Calculated properties

PBEsol+DMFT gives AgCuLi₃O₄ (space group Cm) a maximum PM-phase persistent d-shell moment of 0.691 Bohr magnetons and a largest unscreened (instantaneous) d-shell local moment of 0.864 Bohr magnetons.
r²SCAN+U predicts that Mg13Ni4VO18 (space group P4/nmm) has an E_f of -2.60 eV atom⁻¹.
r²SCAN gives InNi₂Y₆ (space group Immm) a shortest Ni–Ni distance of 2.45 Å, a shortest Y–Ni bond length of 2.74 Å and a shortest Y–In bond length of 3.06 Å.
r²SCAN+D3(BJ) gives CdO₅Zn₄ (space group I4/mmm) (using the MgZn₄O₅ cell parameters) a calculated E_g of 0.65 eV.
LDA+SOC gives GeMgP₂ (space group I4̄2d) (P = 1.5 GPa) (remark: without LO-TO splitting) a highest Γ-point phonon frequency of 398 1/cm.
r²SCAN+U gives CoO₃Sr (space group C222₁) a hull distance of 39 meV atom⁻¹ and a theoretical density of 5.66 g/cm³. In experiments on CoO3Sr (perovskite, Pm-3m), the density is 5.605 g/cm³ (from unit-cell volume).
PBEsol gives P₃SbSr₄Zn₂ (space group Cm) an average volume per atom of 26.0 Å³ per atom.
r²SCAN+rVV10 predicts that Ga₂Po₄Ra (space group I422) has an electric field gradient (EFG) V_zz at polonium nuclei of -85.8 ×10²¹ V/m² and a η_Q(Po) of 0.23.
r²SCAN+U and HSE06 gives AsCrMnO₆ (space group P4₂nm) (remark: signs depend on the cell's orientation) a piezo coefficient d15 of 1.0 pC/N, a piezo coefficient d31 of 0.4 pC/N and a piezo coefficient d33 of -0.5 pC/N.
r²SCAN gives amorphous Fe68B16Ni10Mo4Si2 (remark: a learned potential made the glass) a harmonic c_V at 500 K of 0.473 J g⁻¹ K⁻¹ and a harmonic c_V at 600 K of 0.481 J g⁻¹ K⁻¹.
r²SCAN gives Po₂Ru (space group Pnnm) a bulk elastic modulus of 97 GPa.
HSE06 predicts that GeNiRu (space group Cm) has a calculated E_g of 0.00 eV.
r²SCAN gives Ba2AuZn6Ga (space group C2/m) an unscreened Drude ħω_p of 3.09 eV, a minimum unscreened plasma energy over polarizations of 2.64 eV, an energy of the lowest-lying plasmon of 10.42 eV, a plasmonic FOM (−Re ε/Im ε) at 633 nm of 0.30, an α_s (opaque sample) of 38 % and a daylight transmission at 10 nm thickness of 23 %.
r²SCAN gives Ni₂SnZr₂ (space group P4/mbm) a mean interband ε″ (800–2500 nm) of 34.
r²SCAN+U predicts that Sr2Fe(CO3)F5 (space group P21/c) has a hull distance of 0.0 meV atom⁻¹ and a theoretical density of 3.98 g/cm³.
r²SCAN gives α-Li₂O ((110) biaxial strain, ε = +1.6%) a lowest zone-centre optic mode frequency (negative when imaginary) of 417.9 1/cm, a ⟨ε_∞⟩ of 2.741 and a n_∞ (orientational average) of 1.656. Experimentally, unstrained Li2O (Fm-3m) has an electronic permittivity of 2.68 (infrared reflectivity). Experimentally, unstrained Li2O (antifluorite (C1), Fm-3m) has a refractive index of 1.644 (at 589 nm).
r²SCAN predicts that CoGaRhTi (space group F4̄3m) has an absorption cross section per particle volume (C_abs/V) for a small sphere immersed in water, 400 to 700 nm of 7.5 μm²/μm³ and an absorption cross section per particle volume (C_abs/V) for a small sphere immersed in water, 700 to 1350 nm of 3.9 μm²/μm³.
HSE06 gives IrO₄Sr₂ (space group I4/mmm) a largest absolute integrated magnetization in any Ir atomic sphere of 0.48 Bohr magnetons and a largest absolute integrated magnetization in any O atomic sphere of 0.16 Bohr magnetons. In experiments on IrO4Sr2 (tetragonal layered perovskite, I41/acd), the ordered moment is 0.208 μB (single crystal, for Ir, 4 K, single-crystal neutron diffraction).
r²SCAN predicts that CrO₆PoSc (space group P3̄1c) has a modulus of the oxygen nuclear quadrupole coupling e²Qq/h of 6.25 MHz and a highest pure quadrupole resonance frequency of oxygen of 1.67 MHz.
r²SCAN+rVV10 with HSE06 band edges predicts that V_S in NaRbS (space group P4/nmm) (remark: further charges may be stable) has a free-to-bound emission linewidth at 300 K (electron capture in charge state +2) of 0.42 eV.
r²SCAN gives W2Mn3Fe (space group P63/mmc) a stiffness matrix element C11 of 331 GPa, a stiffness matrix element C12 of 81.5 GPa, a stiffness matrix element C13 of 95.3 GPa, a stiffness matrix element C33 of 401 GPa and a stiffness matrix element C44 of 131 GPa.
r²SCAN gives FeHC₅O₄ (space group C2/m) a DOS at the Fermi level of 0.049 per eV per atom.
r²SCAN+U gives BO₃V (space group P2₁/m) an electron band mass of 6.70 m_e.
HSE06 predicts that CsO₆PaW (space group Imma) has a calculated E_g of 3.39 eV.
r²SCAN+U gives Cl₆K₂U (space group P1̄) a K-projected mean phonon frequency of 96 1/cm, a U-projected mean phonon frequency of 96 1/cm and a Cl-projected mean phonon frequency of 142 1/cm.
r²SCAN predicts that IrNiVW (space group Pmmm) has a DOS at the Fermi level of 0.53 per eV per atom.
r²SCAN predicts that Al₂CuSe₄ (space group P4̄2m) has a shortest Al–Se bond length of 2.40 Å and a shortest Cu–Se bond length of 2.42 Å.
r²SCAN gives FeH₆Th (space group R3̄m) an electron eff. mass (ab plane) of 1.1 m_e and an electron effective mass along c of 1.2 m_e.
r²SCAN predicts that a (110)-oriented surface of Ag₄Sc₃ (space group I4/mmm) (top layer Ag4Sc3, then Ag4Sc3) has a scalar surface stress ½ Tr f (positive if tensile) of 1.0 N/m.
vdW-DF-cx predicts that AlH₅K₂ (space group P4/mmm) has a Θ_D (elastic) of 437.0 K.
r²SCAN+rVV10 gives CdPS₄Tl (space group P2₁/m) a calculated smallest direct gap of 1.74 eV and a calculated band gap including spin-orbit coupling of 1.66 eV.
r²SCAN predicts that Mg₆SbZn (space group Amm2) has a shortest Mg–Zn bond length of 2.86 Å, a shortest Mg–Mg distance of 2.98 Å and a shortest Mg–Sb bond length of 3.07 Å.